Sc3In in Pm-3m; DFT-PBEsol; density 4.666 g/cm³; mean distance to the nearest neighbour 3.155 Å; lattice constant a 4.462 Å; mean distance from the In site to its 12 nearest neighbours 3.155 Å; vs observed: a = 4.46 Å; Sc3In (hexagonal, P63/mmc): density = 4.38 g/cm³
L21 AlCo$_2$Mn, $\mathrm{Ni_{Co}}$ center, Ni doping level: 12.5%; DFT-PBEsol; density of states within about 0.4 eV of the Fermi level 0.557 states/eV per atom; spin polarisation near the Fermi level 60.12 %; net spin moment of the cell 16.99 μB; largest spin moment on one atom 2.692 μB
ordered Rb$_{0.4}$K$_{0.6}$F in No. 12; DFT (r2SCAN); distance to the next valence band 0.01 eV
Br$_6$InRbV in No. 163; hybrid DFT (HSE06); calculated least direct gap 2.62 eV
AgF$_2$ in No. 14, +1% biaxial strain in (001), no Poisson relaxation; DFT-PBEsol; lowest optical phonon at the zone centre (negative if imaginary) 62.43 cm⁻¹
Al0.933V0.067Sb in F-43m, random alloy; r²SCAN+rVV10; mixing energy 1.1 meV/atom; interaction parameter 0.036 eV per shared site; net spin moment 0.07 μB/atom; density 4.27 g/cm³; volume above Vegard's law 0.1 %
Co$_2$NiS$_4$ in No. 227; hybrid DFT (HSE06); calculated band gap 0.00 eV; vs observed: band gap = 0 eV (spinel, metallic, no gap)
Gd2SCl4 in C2/c, at 300 K; DFT (r2SCAN); lattice thermal conductivity within one 100 nm grain (a) 0.73 W/(m K); lattice thermal conductivity within one 100 nm grain (b) 0.76 W/(m K); lattice thermal conductivity within one 100 nm grain (c) 1.1 W/(m K)
BiF$_5$Mg in No. 15; DFT (r2SCAN); elastic constant (C44) 35.1 GPa; elastic constant (C55) 53.1 GPa; elastic constant (C66) 17.3 GPa; elastic constant (C15) 39.9 GPa; elastic constant (C25) -25.1 GPa; elastic constant (C35) -23.2 GPa
O$_6$RbSV in No. 19; DFT (r2SCAN); mean Bader charge (Rb) 0.92 e; mean Bader charge (V) 2.30 e; mean Bader charge (S) 4.04 e; mean Bader charge (O) -1.21 e
amorphous Se$_{0.41}$S$_{0.31}$Te$_{0.15}$As$_{0.13}$; r²SCAN+rVV10 (remark: a learned potential made the glass); harmonic heat capacity (100 K) 0.236 J/(g K); harmonic heat capacity (150 K) 0.281 J/(g K); harmonic heat capacity (200 K) 0.305 J/(g K); harmonic heat capacity (250 K) 0.319 J/(g K); harmonic heat capacity (300 K) 0.328 J/(g K); harmonic heat capacity (400 K) 0.337 J/(g K)
Ti$_5$W in No. 12; DFT (LDA); shear modulus 34 GPa; Young's modulus 94 GPa
NaHf2(AsO4)3 in R-3c; DFT (r2SCAN); highest polar longitudinal frequency 1041 cm-1
Tl3Bi2ScS6 in C2/m; hybrid DFT (HSE06); calculated band gap 1.37 eV
Er$_2$S$_2$Te in No. 71, (011) surface plane; r²SCAN+rVV10 (remark: 4f levels left out); surface ionization energy 5.89 eV
AgMg$_3$Y$_3$Zn$_2$ in No. 189; hybrid DFT (HSE06); density of states within about 0.2 eV of the Fermi level 0.577 states/eV per atom
Gd$_2$H$_4$S in No. 166; DFT (r2SCAN); energy above hull 0.0 meV/atom; cohesive energy 4.06 eV/atom; density 6.73 g/cm³
O$_2$SrZn in No. 26; hybrid DFT (HSE06); magnetic moment 0.00 μB per atom
CoFe$_4$Ga$_5$ in No. 123, +2% biaxial strain in (001), no Poisson relaxation; BEEF-vdW; magnetic moment 0.26 μB per atom
akimotoite (MgO$_3$Si) in No. 148; TASK; calculated band gap 8.86 eV; vs observed: MgO3Si (enstatite, Pbca): band gap = 8.8 eV (300 K, normal-incidence specular reflectance)
Al$_3$V$_{12}$W in No. 47; DFT (r2SCAN); states at Fermi level with spin-orbit coupling 1.20 per eV per atom; cohesive energy with spin-orbit coupling 4.76 eV/atom
Ba$_8$F$_2$OSb$_4$ in No. 139; r²SCAN+rVV10; electrons per atom (filled shells, O 2p) 5.3; band centre from the valence band top (filled shells, O 2p) -2.73 eV; electrons per atom (filled shells, F 2p) 5.7; band centre from the valence band top (filled shells, F 2p) -6.62 eV
YZr2Rh2 in I4/mmm; DFT (r2SCAN); colour CIELAB (L*) 76; colour CIELAB (a*) 2; colour CIELAB (b*) 5; colour CIELAB (C*) 6
AsHfRh$_5$ in No. 123; DFT (r2SCAN); mean Bader charge (Hf) 1.82 e; mean Bader charge (Rh) -0.38 e; mean Bader charge (As) 0.08 e
AuIr$_2$La$_2$ in No. 71; HSE03; calculated band gap 0.00 eV
CdO$_4$PbSr in No. 10; DFT (r2SCAN); mean Bader basin volume (Sr) 16.0 Å³; mean Bader basin volume (Pb) 14.3 Å³; mean Bader basin volume (Cd) 15.3 Å³; mean Bader basin volume (O) 14.0 Å³
HfSe$_8$TiV$_2$ in No. 12; r²SCAN+D3(BJ); volume 21.9 Å³ per atom
BaPd2P2 in P4/mmm; DFT (r2SCAN); resistivity rise at 300 K 0.37 % per K; resistivity at 77 K 2.8 μΩ cm; resistivity of 8nm wire along best of three axes at 300 K 28 μΩ cm; current weighted mean free path at 300 K 13 nm; Drude lifetime at 300 K 14 fs; electronic thermal conductivity by Wiedemann Franz at 300 K 42 W/(m K)
tetragonal KMg2GaO4 in I-42m; r²SCAN50+SOC; calculated band gap 7.77 eV
Cs$_2$K$_2$O$_5$Te in No. 136; DFT (r2SCAN); rms displacement along one axis at 0 K (Cs) 0.048 Å; rms displacement along one axis at 0 K (K) 0.058 Å; rms displacement along one axis at 0 K (Te) 0.034 Å; rms displacement along one axis at 0 K (O) 0.067 Å
amorphous Ge15S70Te15; r²SCAN+rVV10 (remark: a learned potential made the glass; its conductivities tend to be high); Cahill-Pohl minimum thermal conductivity at 300 K 0.30 W/(m K); Cahill-Pohl minimum thermal conductivity at high temperature 0.30 W/(m K); longitudinal speed of sound 2.44 km/s; transverse speed of sound 1.31 km/s
AuGa$_2$La$_5$ in No. 140; DFT (r2SCAN); mean Bader charge (La) 1.01 e; mean Bader charge (Au) -2.13 e; mean Bader charge (Ga) -1.47 e